Crystal & Symmetry & Case & Method & Remark & Result & experiment \\
\hline
triclinic Cs₄Th₂P₆S₁₈ & P1̄, no. 2 & - & HSE & - & computed least direct gap 3.55 eV; computed band gap with spin-orbit coupling 3.52 eV; computed least direct gap with spin-orbit coupling 3.56 eV & - \\
triclinic Be₁₁Si₇O₂₂N₂ & P1, no. 1 & - & HSE & - & computed least direct gap 6.81 eV & - \\
NiPS3 & C2/m & on the r2SCAN+rVV10 structure & HLE17 & - & computed least direct gap 1.59 eV & optical gap 1.8 eV (roughly, the onset of absorption above weak d–d peaks, between 10 and 400 K, by spectroscopic ellipsometry, on a single crystal) \\
tetragonal TiGe₂O₆ & P4₂/mnm, no. 136 & - & HSE & - & computed least direct gap 3.31 eV; density 5.54 g/cm³; energy above competing phases 39 meV/atom & - \\
orthorhombic HgSrBaAs₂ & Cmc2₁, no. 36 & - & HSE & - & computed least direct gap 0.71 eV; computed band gap with spin-orbit coupling 0.67 eV; computed least direct gap with spin-orbit coupling 0.67 eV & - \\
EuPu2H8 & Immm & - & HSE & - & computed least direct gap 1.28 eV & - \\
monoclinic Gd₂KCl₄ & C2/m, no. 12 & - & HSE & - & computed least direct gap 1.31 eV & - \\
triclinic Ti₃Fe₂P₆O₂₄Te & P1, no. 1 & - & HSE & - & computed least direct gap 1.68 eV; computed band gap with spin-orbit coupling 1.66 eV & - \\
monoclinic K₆Si₂OS₆ & P2₁/c, no. 14 & - & HSE & - & computed least direct gap 4.45 eV; computed band gap with spin-orbit coupling 4.45 eV & - \\
monoclinic VMnSiO₅ & Cc, no. 9 & - & HSE & - & computed least direct gap 2.54 eV; density 3.84 g/cm³; energy above competing phases 60 meV/atom & - \\
cubic Co₂BeO₄ & Fd3̄m, no. 227 & - & r2SCAN+U & - & computed least direct gap 2.73 eV & - \\
triclinic Ni₃P₄O₁₄ & P1, no. 1 & - & HSE & - & computed least direct gap 0.84 eV & - \\
monoclinic Nb₃Ca₅O₁₂ & P2₁/c, no. 14 & - & r²SCAN & - & computed least direct gap 0.43 eV; computed band gap with spin-orbit coupling 0.36 eV & - \\
monoclinic BSeF & C2/m, no. 12 & - & HSE & - & computed least direct gap 3.06 eV; computed band gap with spin-orbit coupling 2.81 eV & - \\
monoclinic CuGeO₃ & C2/m, no. 12 & - & HSE & - & computed least direct gap 4.10 eV & CuGeO3 (dehydrated dioptase type, R-3): band gap 3.47 eV (powder, 300 K, UV-VIS reflectance) \\
monoclinic Mg₂BaSi₂O₇ & C2/c, no. 15 & - & HSE & - & computed least direct gap 6.57 eV; computed band gap with spin-orbit coupling 6.47 eV & - \\
cubic Pd₃ZnSe₄ & P4̄3n, no. 218 & - & HSE & - & computed least direct gap 0.44 eV; computed band gap with spin-orbit coupling 0.08 eV & - \\
monoclinic Bi₂NaKCl₈ & P2/m, no. 10 & - & HSE & - & computed least direct gap 3.38 eV; computed band gap with spin-orbit coupling 2.77 eV; computed least direct gap with spin-orbit coupling 2.77 eV & - \\
trigonal LaRb₃Sb₂O₆ & P3̄m1, no. 164 & - & HSE & - & computed least direct gap 4.30 eV & - \\
orthorhombic NaPF₆·H₂O & Pnna, no. 52 & - & HSE & - & computed least direct gap 8.68 eV; computed band gap with spin-orbit coupling 8.68 eV & - \\
CsBBr4 & Cmcm & - & HSE & - & computed least direct gap 5.98 eV; computed band gap with spin-orbit coupling 5.89 eV & - \\
orthorhombic CoZn₂Br₆ & Ibam, no. 72 & - & HSE & - & computed least direct gap 4.24 eV & - \\
Ta3TeI4Cl3 & P3m1 & - & HSE & - & computed least direct gap 1.54 eV; computed band gap with spin-orbit coupling 1.47 eV; computed least direct gap with spin-orbit coupling 1.53 eV & - \\
CsTmZnTe3 & Cmcm & on the r2SCAN+rVV10 structure & CAM-B3LYP & 4f levels left out & computed least direct gap 4.63 eV & - \\